DFT results

FeF₃ in R32, rhombohedral by r²SCAN+U -> maximum local moment m_max 4.06 Bohr magnetons, Js 0.00 T, magnetic energy difference ΔE = E_other − EFM (lowest-energy other order) -63.8 meV per magnetic atom; vs measured: FeF3 (Fd-3m): ordered moment 3.32 μB (for Fe, by neutron scattering); FeF3 (R-3c): saturation magnetisation 0.004 T (300 K, weak net moment of antiferromagnet)
Sc₂IrGa₈ in P4/mmm, tetragonal, no spin by r2SCAN -> calculated density 7.47 g/cm3, E_coh 3.98 eV atom⁻¹, electronic density of states at the Fermi level N(EF) 0.32 per eV per atom
Li₈GeO₆ in Cm, monoclinic by r2SCAN -> calculated density 2.63 g/cm3, energy relative to competing phases 43 meV/atom, E_coh 4.28 eV atom⁻¹
MgZn₂O₃ in I-4m2, tetragonal, +4.5% uniaxial strain along [001], other dimensions held by B3LYP -> calculated bandgap energy 3.41 eV; vs measured: MgZn2O3 (alloy, P63mc): band gap 3.99 eV (film, optical transmission)
ZrTaCN in P4/mmm, tetragonal by LDA -> calculated bandgap energy 0.00 eV
GaAsP₂O₈ in P1, triclinic by G0W0 with spin-orbit coupling -> calculated bandgap energy 7.36 eV
KFe₄S₅ in C2/m, monoclinic by r2SCAN -> net magnetic moment μ 0.00 μ_B/atom
B1 CdS by revPBE+D3(BJ) -> E − EWZ -14.60 meV/atom
CaZn₅ in P6/mmm, hexagonal by PBEsol -> phonon-limited in-plane resistivity ρab at room temperature 13.78 μΩ cm, phonon-induced electrical resistivity in the c direction at room temperature 9.360 μΩ cm, electron-phonon coupling constant λ 0.419, electron mean free path at room temperature 10.73 nm
Mg₂Pt₃Al in P4/mmm, tetragonal by r2SCAN -> ΔEf -0.99 eV atom⁻¹
NaMnCrF6 in P42nm by r²SCAN+U -> net magnetic moment μ 0.89 μ_B/atom; vs measured: NaMnCrF6 (phase not stated): saturation moment per atom 0.67 μB (4.2 K)
BaZn₂As₂ in P-3m1, trigonal by r²SCAN+rVV10 -> shear modulus G 35 GPa, tensile modulus 88 GPa
NaTi₂SbO₆ in R3, rhombohedral by r²SCAN, at 0 K, by one route -> spontaneous polarization 101.8 μC cm⁻²
LuBS₃ in R-3c, rhombohedral by HSE06@PBE -> calculated smallest valence-to-conduction band gap at the same k-point 3.618 eV
K₂Pb₂S₃ in C2/c, monoclinic by r2SCAN -> atomic volume 33.7 Å³/atom
CdPb₃ in Pm-3m, cubic by PBEsol -> maximum zone-centre vibrational frequency of the computational cell 78.05 cm⁻¹
KRh₃O₆ in P-31m, trigonal by r2SCAN (remark: the magnetic order is undecided) -> maximum local moment m_max 0.16 Bohr magnetons, Js 0.06 T, unsigned degree of spin polarisation at EF 54 %, magnetic energy difference ΔE = E_other − EFM (lowest-energy other order) 2 meV per magnetic atom
LaYAl2O6 in Imm2, +5.4% shear strain between [001] and [100] by PET-OMAD-S (machine-learned potential) -> elastic strain energy 7.345 meV/atom, shear stress 4.179 GPa
CdAs in P4₂/mnm, tetragonal by HSE06 -> calculated min. direct gap 0.52 eV
zincblende GaP, -0.8% biaxial strain in the (001) plane by PET-OMAD-S (machine-learned potential) -> atomic volume 19.9 Å³/atom; vs measured: unstrained GaP (F-43m): volume 20.24 Å³/atom (diffraction)
(100) HfO₂ surface in P4₂/nmc, tetragonal, 3.5 Å film by LDA -> surface ionization potential (IP) 6.34 eV
La₂CCl₂ in R-3m, rhombohedral by r²SCAN+D4 -> net magnetic moment μ 0.00 μ_B/atom
In₂PAs in P-4m2, tetragonal by PBEsol -> C44 37.86 GPa, Poisson's ratio (Voigt–Reuss–Hill average) 0.295, Vickers hardness (empirical model) 4.307 GPa, longitudinal sound velocity vl (polycrystalline) 4.346 km s⁻¹, transverse sound velocity vt of the polycrystalline aggregate 2.341 km s⁻¹, elastic-constant Debye temperature TD 260.1 K
Zr₂Pt₃Al in R-3m, rhombohedral by r2SCAN -> calculated density 12.87 g/cm3, E_coh 6.40 eV atom⁻¹, electronic density of states at the Fermi level N(EF) 0.44 per eV per atom
PrGaAl in P-6m2, hexagonal by r2SCAN -> atomic volume 23.6 Å³/atom
TiSiC₂ in P3m1, trigonal, +2% uniaxial strain along [0001] by PBEsol -> lowest optical-branch frequency at the BZ center (negative for an imaginary mode) 192.9 cm⁻¹, average lattice thermal conductivity at room temperature 88.50 W m⁻¹ K⁻¹, lattice thermal conductivity perpendicular to the c axis at room temperature 104.5 W m⁻¹ K⁻¹, lattice thermal conductivity in the c direction at room temperature 56.48 W m⁻¹ K⁻¹, mean phonon thermal conductivity κph at room temperature, excluding phonon-isotope scattering 95.34 W m⁻¹ K⁻¹
Li₃Sc₃As₄ in R-3m, rhombohedral by r2SCAN -> bulk modulus B0 74 GPa
CuScF₆ in P2₁/c, monoclinic by PBE -> net magnetic moment μ 0.00 μ_B/atom
HfOsSi in Ima2 by r2SCAN -> calculated density 14.12 g/cm3, E_coh 7.29 eV atom⁻¹, electronic density of states at the Fermi level N(EF) 0.26 per eV per atom
HgF₂ in Fm-3m, cubic by LDA -> Voigt–Reuss–Hill shear modulus 18.93 GPa, Young's modulus E in the Hill approximation 53.94 GPa, C11 171.2 GPa, C12 94.00 GPa, C44 11.23 GPa
AlInN₂ in R-3m, rhombohedral by PBEsol -> total (electronic + ionic) dielectric constant 28.7
Nb₂AsP in Cm, monoclinic, +2% uniaxial strain along [001] by PBE -> electronic density of states near the Fermi level (within about 0.4 eV) 0.272 states/eV per atom